First-principles data

With r²SCAN+U, we obtain for orthorhombic Ba1 F5 Mn1 (P2$_1$2$_1$2$_1$, no. 19) a Curie temperature of 12 K, a mean field temperature of 31 K, a Curie Weiss temperature of 31 K, a magnon bandwidth of 7.6 meV, a spin wave stiffness of 5.1 meV Å² and an exchange stiffness of 0.08 pJ/m. As measured, Tl2Mn2O7 (Fd-3m) has a Curie temperature of 123.2 K and a Curie-Weiss temperature of 175 K. Calculations on Tl2Mn2O7 (Fd-3m) with r²SCAN+U yield a Curie temperature of 139 K, a mean field temperature of 211 K, a Curie Weiss temperature of 211 K, a magnon bandwidth of 49 meV, a spin wave stiffness of 75 meV Å² and an exchange stiffness of 1.5 pJ/m. With r²SCAN+U, we obtain for Ba2CrF6 (Cmce) a Curie temperature of 35 K, a mean field temperature of 83 K, a Curie Weiss temperature of 83 K and a magnon bandwidth of 21 meV. Calculations on triclinic Li1 O6 Ti1 V2 (P1, no. 1) with r²SCAN+U yield a Curie temperature of 88 K, a mean field temperature of 136 K, a Curie Weiss temperature of 108 K, a magnon bandwidth of 105 meV, a spin wave stiffness of 82 meV Å² and an exchange stiffness of 0.99 pJ/m. With r2SCAN, we obtain for Ni2VGe (P4/mmm) a Curie temperature of 401 K, a mean field temperature of 495 K, a Curie Weiss temperature of 495 K and a magnon bandwidth of 231 meV. With r2SCAN, we obtain for tetragonal Bi2 S1 Sc2 Sr2 (I4/mmm, no. 139) a Curie temperature of 168 K and a magnon bandwidth of 213 meV. With r²SCAN+U, we obtain for Ac2MgVO6 (R-3) a Curie temperature of 20 K, a mean field temperature of 26 K, a Curie Weiss temperature of 26 K, a magnon bandwidth of 20 meV, a spin wave stiffness of 67 meV Å² and an exchange stiffness of 0.22 pJ/m. Calculations on rhombohedral Ir1 Mg3 O6 (R$\bar{3}$, no. 148) with r2SCAN yield a Curie temperature of 127 K, a mean field temperature of 171 K, a Curie Weiss temperature of -222 K and a magnon bandwidth of 33 meV. Calculations on K3Fe2O4 (Fdd2) with r2SCAN yield a Curie temperature of 297 K, a mean field temperature of 506 K, a Curie Weiss temperature of -501 K, a magnon bandwidth of 72 meV, a spin wave stiffness of 984 meV Å² and an exchange stiffness of 2.7 pJ/m. Calculations on HfVRhAl (F-43m) with r2SCAN yield a Curie temperature of 699 K, a mean field temperature of 908 K, a Curie Weiss temperature of 908 K, a magnon bandwidth of 259 meV, a spin wave stiffness of 499 meV Å² and an exchange stiffness of 9.5 pJ/m. With r2SCAN, we obtain for MnCr2Se4 (Fd-3m) a Curie temperature of 194 K, a mean field temperature of 302 K, a Curie Weiss temperature of 221 K, a magnon bandwidth of 84 meV, a spin wave stiffness of 53 meV Å² and an exchange stiffness of 1.5 pJ/m. With r2SCAN, we obtain for monoclinic Ac1 F7 Ir1 (P2$_1$, no. 4) a Curie temperature of 4.5 K, a mean field temperature of 6.4 K, a Curie Weiss temperature of 6.4 K, a magnon bandwidth of 6.5 meV, a spin wave stiffness of 15 meV Å² and an exchange stiffness of 0.04 pJ/m.